Formula; Space group; Functional; Result; observed
SrPbTe₂; P4/mmm; LDA; calculated band gap 0.81 eV; -
sodium niobate; Fd3̄m; r²SCAN; volume 14.1 Å³/atom; NaNbO3 (Pbcm): volume 11.88 Å³/atom (diffraction)